Within DFT (r2SCAN), Nb2Co2GaBi (I-42d) (at 300 K) is found to have a lattice thermal conductivity along the a axis within a single 100 nm grain of 8.1 W/(m·K), a lattice thermal conductivity along the b axis within a single 100 nm grain of 8.1 W/(m·K) and a single-grain lattice thermal conductivity κ<sub>l</sub> (c axis, 100 nm grain) of 5.3 W/(m·K).
K<sub>5</sub>CdF<sub>8</sub> (No. 82) was studied in DFT (r2SCAN), where its magnetic polarization J equals 0.052 T and its DOS spin polarization at E<sub>F</sub> equals -99 %.
Pt<sub>2</sub>Cu<sub>9</sub>Au (No. 123) was studied in DFT (r2SCAN), where its calculated SOC-corrected band gap equals 0.00 eV.
SrMo4O12 (Im-3m) was studied in r²SCAN+U, where its real relative permittivity (n² − k²) at 633 nm equals 1.9 and its dielectric loss factor ε″ at 633 nm wavelength equals 0.28.
Within MACE-MPA-0+D3(BJ) (machine-learned potential), CClN (I4mm) is found to have a volume per atom of 24.8 Å³ per atom. In the lab, CClN (Pmmn) shows a volume of 21.63 Å³/atom (diffraction).
Within r²SCAN+rVV10, Cs<sub>4</sub>B<sub>9</sub>Se<sub>9</sub> (No. 2) is found to have a volume per atom of 26.1 Å³ per atom. In the lab, Cs4B9Se9 (P-1) shows a volume of 26.52 Å³/atom (diffraction).
Within r²SCAN+U, BiFeO<sub>3</sub> (No. 7) is found to have a calculated density of 7.66 g/cm3 and a formation energy with respect to competing phases of 7 meV per atom. Measurements on BiFeO3 (rhombohedral R3c) find a density of 8.33 g/cm³ (powder, X-ray density, XRD Rietveld).
LaZn<sub>2</sub>In (No. 51) was studied in DFT (r2SCAN), where its enthalpy of formation equals -0.46 eV atom⁻¹.
GdIrSi (No. 62) was studied in DFT (r2SCAN), where its normalized volume derivative of the magnetic moment, (V/M)(dM/dV) equals 0.04 and its bulk modulus equals 139 GPa.
Within r²SCAN+rVV10, CaSi<sub>7</sub>N<sub>10</sub> (No. 7) is found to have a calculated density of 2.96 g/cm3, a formation energy with respect to competing phases of 60 meV per atom and an atomization energy per atom of 5.99 eV atom⁻¹.
Within vdW-DF2, Cs<sub>2</sub>PtF<sub>6</sub> (No. 225) is found to have an enthalpy of formation of -2.51 eV atom⁻¹.
Within DFT (r2SCAN), Pr2Zn6Ge3 (P-62m) is found to have a CIELAB lightness L* of 83, a CIELAB a* (+ red, − green) of -2, a b* coordinate in CIELAB colour space of 0.00 and a CIELAB chroma of 2.
LiRu2O4 (Pnma) was studied in DFT (r2SCAN), where its electric field gradient (EFG) V<sub>zz</sub> at lithium nuclei equals 0.21 ×10²¹ V/m², its Li quadrupolar asymmetry parameter η<sub>Q</sub> equals 0.34, its Li NQCC (absolute value) equals 0.204 MHz and its highest nuclear quadrupole resonance frequency of lithium equals 0.104 MHz.
RuPtRhAl (F-43m) was studied in rVV10 (remark: without LO-TO splitting), where its ω<sub>max</sub>(Γ) equals 244 cm-1.
Na<sub>3</sub>AgIn<sub>2</sub> (No. 227) was studied in DFT (r2SCAN), where its elastic shear modulus equals 13.1 GPa, its Young modulus equals 33.3 GPa, its ν equals 0.27, its calculated density equals 4.24 g/cm3, its bulk modulus equals 24.6 GPa and its universal anisotropy index A^U equals 0.02.
Within r²SCAN shifted to the HSE06 gap, K<sub>4</sub>Ac<sub>3</sub>PuO<sub>8</sub> (No. 166) is found to have a RI at 589 nm (polarization ⊥ c) of 1.94 and a c-axis refractive index at 589 nm of 1.82.
Within r²SCAN with HSE06 band edges, a silicon antisite on the nitrogen site in BaSi<sub>7</sub>N<sub>10</sub> (No. 7) (2a (0.22, 0.16, 0.34)) (remark: further charges may be stable) is found to have a trap level E<sub>t</sub> − E<sub>v</sub> (0/−1) of 3.15 eV and a trap depth E<sub>c</sub> − E<sub>t</sub> (0/−1) of 2.13 eV.
K<sub>2</sub>TcCl<sub>6</sub> (No. 225) was studied in r²SCAN+rVV10, where its volume per atom equals 25.4 Å³ per atom.
SrGaNbO<sub>5</sub> (No. 15) was studied in HSE06+BSE, where its E<sub>B</sub> of the lowest-lying direct exciton equals 0.802 eV, its R(589 nm) equals 13.73 % and its RI at 589 nm equals 2.177.
ScIrPtAl (F-43m) was studied in DFT (r2SCAN), where its absorptive part of the interband relative permittivity at 3 eV equals 9.8 and its absorptive part of the interband relative permittivity at 5 eV equals 14.
Within DFT (r2SCAN), Ti<sub>2</sub>NiCu (No. 123) is found to have a net magnetization of 0.00 μB/atom.
BaAg<sub>2</sub>AuZn (No. 107) was studied in PET-MAD-S 1.6 (machine-learned potential), where its lowest zone-centre optic mode frequency (negative when imaginary) equals 50.58 cm-1.
a TiVCrMn(110) slab (No. 216) (slab thickness = 8.2 Å) was studied in r²SCAN+rVV10, where its DOS within ~0.2 eV of E<sub>F</sub> equals 1.220 states/eV per atom.
Ba2Sb2O7 (Imma) was studied in DFT (r2SCAN), where its Pugh ratio (K/G) equals 1.82, its longitudinal speed of sound equals 6.13 km/s, its transverse sound velocity equals 3.45 km/s, its mean sound velocity v<sub>m</sub> equals 3.84 km/s, its Debye temperature (Θ<sub>D</sub>) equals 465 K and its amorphous limit of the lattice thermal conductivity equals 1.2 W/(m·K).
Within DFT (r2SCAN), Sr<sub>2</sub>ZnAsN (No. 11) is found to have a mean on-site force constant Φ<sub>ii</sub> of Sr of 87 N/m, a mean on-site force constant Φ<sub>ii</sub> of Zn of 142 N/m, a mean on-site force constant Φ<sub>ii</sub> of As of 98 N/m and a mean on-site force constant Φ<sub>ii</sub> of N of 138 N/m.
Zr<sub>3</sub>Pd<sub>2</sub>Al<sub>7</sub> (No. 166) was studied in DFT (r2SCAN), where its zirconium 4d density of states at the Fermi energy per eV per zirconium atom equals 0.68, its palladium 4d density of states at the Fermi energy per eV per palladium atom equals 0.092 and its aluminum 3p density of states at the Fermi energy per eV per aluminum atom equals 0.11.
A sheet of Ge3AsP2 (C2/m) (1 layer) was studied in r²SCAN+D3(BJ), where its surface electron affinity equals 3.82 eV.
Hf on InAlP2(001) was studied in r²SCAN with HSE06 band edges (remark: this method failed a lab check: a barrier's change between two contacts on one III–V crystal; this method failed a lab check: a barrier's change between two nitrides or other such compounds on Si or Ge), where its barrier height Φ<sub>Bn</sub> equals 1.03 eV and its barrier height Φ<sub>Bp</sub> equals 1.20 eV.
cubic K<sub>2</sub>Sn<sub>2</sub>O<sub>3</sub> was studied in DFT (r2SCAN), where its electric field gradient (EFG) V<sub>zz</sub> at potassium nuclei equals 0.27 ×10²¹ V/m², its K quadrupolar asymmetry parameter η<sub>Q</sub> equals 0.00, its K NQCC (absolute value) equals 0.395 MHz, its highest nuclear quadrupole resonance frequency of potassium equals 0.198 MHz, its electric field gradient (EFG) V<sub>zz</sub> at tin nuclei equals -21.8 ×10²¹ V/m² and its Sn quadrupolar asymmetry parameter η<sub>Q</sub> equals 0.00.
Within r²SCAN+rVV10 with HSE06 band edges, a vacant zinc site in Zn<sub>3</sub>In<sub>2</sub>Se<sub>6</sub> (No. 146) is found to have a no. of unpaired electrons for defect charge 0 of 0.00, a no. of unpaired electrons for defect charge -1 of 1 and a no. of unpaired electrons for defect charge -2 of 0.00.
Within DFT (r2SCAN), HfCrIr2 (P4/mmm) is found to have an unscreened Drude plasma energy of 4.59 eV, a lowest of the three principal unscreened plasma energies of 4.04 eV, a lowest plasmon frequency of 13.96 eV, a solar energy absorption of an opaque layer of 44 %, a daylight transmission at 10 nm thickness of 22 % and a hyperbolic spectral bandwidth Δ(ħω) of 0.00 eV.
C<sub>22</sub>H<sub>12</sub>MnO<sub>8</sub> (No. 2) was studied in r²SCAN+rVV10, where its elastic shear modulus equals 15.8 GPa, its Young modulus equals 41.5 GPa, its ν equals 0.32, its calculated density equals 1.85 g/cm3, its bulk modulus equals 22.8 GPa and its universal anisotropy index A^U equals 10.